{"compound": "monoclinic chromium niobium selenide (Cr3Nb5Se20)", "space_group": "Pm", "method": "r²SCAN+rVV10", "net magnetic moment [μB per atom]": 0.32}
{"compound": "rhombohedral titanium niobium carbide (Ti3NbC2)", "space_group": "R-3m", "system": "(01-15) surface plane", "method": "r2SCAN", "surface energy [J/m²]": 2.25}
{"compound": "rhombohedral magnesium bismuth nitride (Mg2BiN)", "space_group": "R-3m", "system": "(10-17) surface plane", "method": "r2SCAN", "surface energy [J/m²]": 0.63}
{"compound": "triclinic zinc nickel oxide (ZnNi9O10)", "space_group": "P-1", "system": "(1 0 -1) surface plane, outermost layer 2 O (out of Ni2O2), subsurface 2 Ni (out of Ni2O2), Ni2O2 and ZnNiO2, from the bulk band edges", "method": "r²SCAN+U", "surface electron affinity [eV]": 3.95}
{"compound": "tetragonal Sr-Ti-Pt-Al compound SrTiPt2Al", "space_group": "I-4m2", "method": "r2SCAN", "absorption of a small sphere in water (400 to 700 nm) [μm²/μm³]": 17, "absorption of a small sphere in water (700 to 1350 nm) [μm²/μm³]": 6.3}
{"compound": "spinel magnesium manganite", "space_group": "I41/amd", "measured": "MgMn2O4 (tetragonal spinel, I41/amd): bulk modulus 156 GPa (high-pressure synchrotron powder XRD)", "method": "r²SCAN+U", "bulk modulus [GPa]": 145}
{"compound": "Li4SrIn8", "space_group": "I4/mmm", "method": "r2SCAN", "reflectance (450 nm) [%]": 72, "reflectance (550 nm) [%]": 70, "reflectance (633 nm) [%]": 71, "reflectance (650 nm) [%]": 71}
{"compound": "Pb3MgHg2Te6", "space_group": "Cmmm", "method": "MACE-MPA-0 (machine-learned potential)", "bulk modulus [GPa]": 37}
{"compound": "monoclinic CuBr2·4H2O", "space_group": "P21/c", "method": "r²SCAN+U+rVV10", "mean Bader basin volume (Cu) [Å³]": 11.5, "mean Bader basin volume (O) [Å³]": 16.8, "mean Bader basin volume (H) [Å³]": 1.8, "mean Bader basin volume (Br) [Å³]": 35.9}
{"compound": "NpOS", "space_group": "P4/nmm", "method": "r2SCAN", "magnetisation [T]": 0.71, "spin polarisation at Fermi level [%]": 100}
{"compound": "orthorhombic barium lanthanum gold oxide (BaLaAuO3)", "space_group": "Cmcm", "system": "holes in the valence band", "method": "r²SCAN + spin-orbit coupling", "Seebeck coefficient at 600 K (doping 1e+18 per cm³) [μV/K]": 767, "Seebeck coefficient at 600 K (doping 1e+19 per cm³) [μV/K]": 569, "Seebeck coefficient at 600 K (doping 1e+20 per cm³) [μV/K]": 371, "Seebeck coefficient at 600 K (doping 1e+21 per cm³) [μV/K]": 174}
{"compound": "rhombohedral silver zirconium fluoride (Ag6ZrF12)", "space_group": "R-3", "method": "r2SCAN", "states at the Fermi level [per eV per atom]": 0.46}
{"compound": "kagome Fe3Sn2", "measured": "ordered moment 2.02 μB (rhombohedral, for Fe, 4.2 K)", "method": "r2SCAN", "spin moment of Fe [μB]": 2.64}
{"compound": "monoclinic rhodium iridium telluride (RhIr2Te6)", "space_group": "C2/m", "method": "r2SCAN", "mean Bader basin volume (Rh) [Å³]": 18.1, "mean Bader basin volume (Ir) [Å³]": 20.7, "mean Bader basin volume (Te) [Å³]": 26.5}
{"compound": "cubic lithium magnesium arsenide (LiMgAs)", "space_group": "F-43m", "method": "HSE06 + spin-orbit coupling", "undoped Seebeck coefficient with scattering by density of states (900 K) [μV/K]": -867}
{"compound": "cubic LiCl (100)/cubic Si (100) heterointerface", "method": "r²SCAN+rVV10 with HSE06 band edges", "valence offset (film less substrate) [eV]": -3.64, "conduction offset (film less substrate) [eV]": 3.14}